{"formula": "Np₂UK₂S₆", "sg": "C2/m, #12", "xc": "r2SCAN+rVV10", "site moments (U) [μB]": 1.93}
{"formula": "ZnK₂CsF₆", "sg": "P2₁/c, #14", "xc": "DFT-r2SCAN", "site moments (Zn) [μB]": 0.28}
{"formula": "FeBa₂F₆", "sg": "Cmce, #64", "xc": "r2SCAN+U", "site moments (Fe) [μB]": 3.44, "experiment": "FeBa2F6 (I4/mmm): ordered moment = 3.46 μB (for Fe, 4.2 K)"}
{"formula": "Co₃Fe", "sg": "Pmma, #51", "xc": "DFT-r2SCAN", "site moments (Fe) [μB]": 2.94}
{"formula": "Ga₂RhMgBa", "sg": "P4/mmm, #123", "xc": "DFT-r2SCAN", "site moments (Ba) [μB]": 0.08, "site moments (Rh) [μB]": 0.13}
{"formula": "CoFe₃Hf₂", "sg": "R3̄m, #166", "xc": "DFT-r2SCAN", "site moments (Hf) [μB]": -0.47, "site moments (Fe) [μB]": 2.51, "site moments (Co) [μB]": 1.67}
{"formula": "MnHfP", "sg": "Pnma, #62", "xc": "DFT-r2SCAN", "site moments (Hf) [μB]": -0.15, "site moments (Mn) [μB]": 2.35, "site moments (P) [μB]": -0.03}
{"formula": "GaIn₂Sc₉", "sg": "P4/mmm, #123", "xc": "DFT-r2SCAN", "site moments (In) [μB]": -0.07, "site moments (Ga) [μB]": -0.09}
{"formula": "ULi₂Cs₃Br₉", "sg": "P3̄m1, #164", "xc": "r2SCAN+U", "site moments (U) [μB]": 1.96}
{"formula": "PtNi₆Sc₁₂", "sg": "Im3̄, #204", "xc": "DFT-r2SCAN", "site moments (Sc) [μB]": 0.11, "site moments (Ni) [μB]": 0.05}
{"formula": "Bi2Cu2PuO4S2", "sg": "I4/mmm", "xc": "DFT-r2SCAN", "site moments (Cu) [μB]": -0.05, "site moments (Pu) [μB]": 3.83, "site moments (S) [μB]": -0.03}
{"formula": "Np₂KSe₆", "sg": "Immm, #71", "xc": "r2SCAN+rVV10", "site moments (Np) [μB]": 3.43}
{"formula": "Fe15Rh", "sg": "Pm-3m", "xc": "DFT-r2SCAN", "site moments (Rh) [μB]": 0.87}
{"formula": "GaCu₂Y₂", "sg": "Immm, #71", "xc": "DFT-r2SCAN", "site moments (Y) [μB]": 0.12}
{"formula": "PdRh₄B₂", "sg": "Ima2, #46", "xc": "DFT-r2SCAN", "site moments (Pd) [μB]": 0.03}
{"formula": "PdCs₃S₂", "sg": "R3̄c, #167", "xc": "r2SCAN+rVV10", "site moments (Pd) [μB]": 0.45, "site moments (S) [μB]": 0.14}
{"formula": "HfAg₃Br₂F₆", "sg": "C2/m, #12", "xc": "DFT-r2SCAN", "site moments (Br) [μB]": 0.12}
{"formula": "Ga₇Co₅Zr", "sg": "Imm2, #44", "xc": "DFT-r2SCAN", "site moments (Zr) [μB]": 0.07}
{"formula": "YbPd2Sn", "sg": "Fm-3m", "xc": "DFT-r2SCAN", "site moments (Yb) [μB]": 0.41, "experiment": "ordered moment = 1.6 μB (for Yb, rare-earth Mössbauer spectroscopy)"}
{"formula": "Li2UF6", "sg": "P-31m", "xc": "r2SCAN+U", "site moments (U) [μB]": 1.68}
{"formula": "VKRb₂I₆", "sg": "R3̄, #148", "xc": "r2SCAN+U+rVV10", "site moments (V) [μB]": 2.00}
{"formula": "NiCsSbCl₆", "sg": "P312, #149", "xc": "r2SCAN+U+rVV10", "site moments (Ni) [μB]": 1.69, "site moments (Cl) [μB]": 0.04}
{"formula": "PtRhNi", "sg": "I4mm, #107", "xc": "DFT-r2SCAN", "site moments (Ni) [μB]": 1.06, "site moments (Rh) [μB]": 0.97, "site moments (Pt) [μB]": 0.34}
{"formula": "Fe₃V₄Ti₂C₃", "sg": "C2/c, #15", "xc": "DFT-r2SCAN", "site moments (Ti) [μB]": -0.15}
{"formula": "VO₂", "sg": "C2/m, #12", "xc": "r2SCAN+U", "site moments (V) [μB]": 0.80}
{"formula": "CrRb₃Cl₆", "sg": "R3̄c, #167", "xc": "r2SCAN+U+rVV10", "site moments (Cr) [μB]": 2.76}
{"formula": "CoPd7", "sg": "Fm-3m", "xc": "DFT-r2SCAN", "site moments (Co) [μB]": 2.38}
{"formula": "Pt₇Ni₄Cr", "sg": "P1̄, #2", "xc": "DFT-r2SCAN", "site moments (Cr) [μB]": -3.07}
{"formula": "MnCu₂K₃Cl₉", "sg": "P3̄m1, #164", "xc": "r2SCAN+U", "site moments (Cu) [μB]": -0.51, "site moments (Mn) [μB]": 4.26}
{"formula": "NiLa₂Sr", "sg": "R3m, #160", "xc": "DFT-r2SCAN", "site moments (Sr) [μB]": 0.07, "site moments (Ni) [μB]": 0.05}
{"formula": "ZnMgEu", "sg": "P6̄2m, #189", "xc": "DFT-r2SCAN", "site moments (Eu) [μB]": 6.94, "site moments (Mg) [μB]": 0.03}
{"formula": "Mn₄CeCa₃O₁₂", "sg": "Pm, #6", "xc": "r2SCAN+U", "site moments (Ce) [μB]": 0.13}